According to r2SCAN meta-GGA, V3WMo4 (P4/mmm) has an energy above hull of 4 meV/atom, a cohesive energy of 5.69 eV/atom, a states at Fermi level of 0.53 per eV per atom, an unenhanced Sommerfeld coefficient of 9.92 mJ/(mol K²), a density of 10.18 g/cm³ and a formation energy with spin-orbit coupling of -0.121 eV/atom.

At the r2SCAN meta-GGA level, tetragonal PuIr4B4 (P42/n, #86) shows an energy above hull of 0.0 meV/atom, a cohesive energy of 6.85 eV/atom, a states at Fermi level of 0.28 per eV per atom, an unenhanced Sommerfeld coefficient of 5.94 mJ/(mol K²), a density of 15.16 g/cm³ and a formation energy with spin-orbit coupling of -0.548 eV/atom.

At the r2SCAN+rVV10 level, monoclinic Sr(H2PO2)2 (strontium hypophosphite) (C2/c, #15) shows a vibrational entropy (50 K) of 15 J/(mol K), a vibrational entropy (100 K) of 51 J/(mol K), a vibrational entropy (200 K) of 118 J/(mol K), a vibrational entropy (298 K) of 169 J/(mol K), a vibrational entropy (600 K) of 292 J/(mol K) and a vibrational entropy (1000 K) of 404 J/(mol K).

According to PBEsol+DMFT, monoclinic Fe2CoMn3 (P2/m, #10) has an electronic heat capacity coefficient γ of 39.396 mJ/(mol K²).

At the r2SCAN meta-GGA level, monoclinic Cu2SO4 (copper(I) sulfate) (C2/c, #15) shows an isochoric heat capacity (50 K) of 37.8 J/(mol K), an isochoric heat capacity (100 K) of 67.2 J/(mol K), an isochoric heat capacity (200 K) of 100.8 J/(mol K), an isochoric heat capacity (298 K) of 122.5 J/(mol K), an isochoric heat capacity (600 K) of 154.0 J/(mol K) and an isochoric heat capacity (1000 K) of 165.9 J/(mol K).

At the r2SCAN meta-GGA level, rhombohedral K4CePa3N8 (R-3m, #166) shows an energy above hull of 68 meV/atom, a cohesive energy of 5.29 eV/atom, a states at Fermi level of 0.59 per eV per atom, an unenhanced Sommerfeld coefficient of 22.2 mJ/(mol K²), a density of 6.40 g/cm³ and a formation energy with spin-orbit coupling of -1.273 eV/atom.

Experiment gives Ga2S3 (monoclinic ordered metal-deficient zinc blende, Cc) a heat capacity of 112.6 J/(mol K) (powder, 298 K, Tian-Calvet and relaxation calorimetry). According to r2SCAN, quasi-harmonic to first order, at constant pressure, with the electrons' part, if any, rhombohedral Ga2S3 (gallium(III) sulfide) (R-3c, #167) has a heat capacity at constant pressure at 300 K by r2SCAN of 115.0 J/(mol K).

At the r2SCAN meta-GGA level, orthorhombic Ta4VMo3 (Pmmm, #47) shows an energy above hull of 29 meV/atom, a cohesive energy of 6.83 eV/atom, a states at Fermi level of 0.78 per eV per atom, an unenhanced Sommerfeld coefficient of 14.72 mJ/(mol K²), a density of 13.32 g/cm³ and a formation energy with spin-orbit coupling of -0.164 eV/atom.

According to PBEsol+DMFT, a (101) slab of tetragonal RhCo4 (I4/mmm, #139) (t_film = 10.1 Å) has an electronic heat capacity coefficient γ of 78.40 mJ/(mol K²).

At the PBEsol+DMFT level, a (11-20) slab of trigonal HfCo2P2 (P-3m1, #164) (t_film = 12.7 Å) shows an electronic heat capacity coefficient γ of 15.155 mJ/(mol K²).

At the r2SCAN+U level, rhombohedral Sr3InCrO6 (R-3c, #167) shows an isochoric heat capacity (50 K) of 36 J/(mol K), an isochoric heat capacity (100 K) of 103 J/(mol K), an isochoric heat capacity (200 K) of 189 J/(mol K), an isochoric heat capacity (298 K) of 227 J/(mol K), an isochoric heat capacity (600 K) of 261 J/(mol K) and an isochoric heat capacity (1000 K) of 270 J/(mol K).

According to r2SCAN meta-GGA, FeIr4Zn2Sn (P4/mmm) has an energy above hull of 30 meV/atom, a cohesive energy of 5.14 eV/atom, a states at Fermi level of 0.19 per eV per atom, an unenhanced Sommerfeld coefficient of 3.52 mJ/(mol K²), a density of 15.55 g/cm³ and a formation energy with spin-orbit coupling of -0.190 eV/atom.